First-principles data

DFT-LDA gives an arsenic-for-nitrogen substitution (AsN) (site 2 of 2) in orthorhombic ZnSiN2 (1 of 16 replaced) (remark: doubtful: it includes the strain energy of another functional's geometry) a substitution energy of 4.51 eV.
RPBE predicts that monoclinic Ca5B3O9F in Cm, #8 has a lattice constant a of 8.281 Å, a lattice constant b of 16.437 Å, a lattice constant c of 3.627 Å and a cell angle β of 100.94 degrees. Experiment gives it a = 8.129, b = 16.051, c = 3.539 Å (diffraction structure determination, on the paper's own axes).
r2SCAN+rVV10 predicts that hexagonal CmBr2 in P6_3/mmc, #194 has a largest spin moment within a sphere of 7.11 μB.
HSE06 hybrid DFT gives orthorhombic VCrMg14O16 in Pmmm, #47 a calculated band gap of 2.44 eV.
DFT (PBEsol) gives cubic ReO3 in Pm-3m (+0.5% uniaxial strain along [111]) a phonon-limited resistivity at 300 K of 5.2 μΩ cm. Experiment gives unstrained ReO3 (Pm-3m) a resistivity of 6.95 μΩ cm (300 K).
r2SCAN meta-GGA gives Heusler Co2TiSn in Fm-3m a rms displacement along one axis at 0 K (Co) of 0.040 Å, a rms displacement along one axis at 0 K (Ti) of 0.040 Å and a rms displacement along one axis at 0 K (Sn) of 0.032 Å.
r2SCAN+rVV10 gives monoclinic Sn2P2S6 in Pc, #7 a vibrational free energy (50 K) of 43 meV/atom, a vibrational free energy (100 K) of 39 meV/atom, a vibrational free energy (200 K) of 20 meV/atom, a vibrational free energy (298 K) of -8 meV/atom, a vibrational free energy (600 K) of -133 meV/atom and a vibrational free energy (1000 K) of -358 meV/atom.
r2SCAN+rVV10 gives CaAl2(CO3)2(OH)4·4H2O in P-1 a shear modulus of 24.6 GPa, a Young's modulus of 64.4 GPa, a Poisson ratio of 0.31, a density of 2.32 g/cm³, a hydrostatic bulk modulus of 48.9 GPa and a universal anisotropy index of 3.0.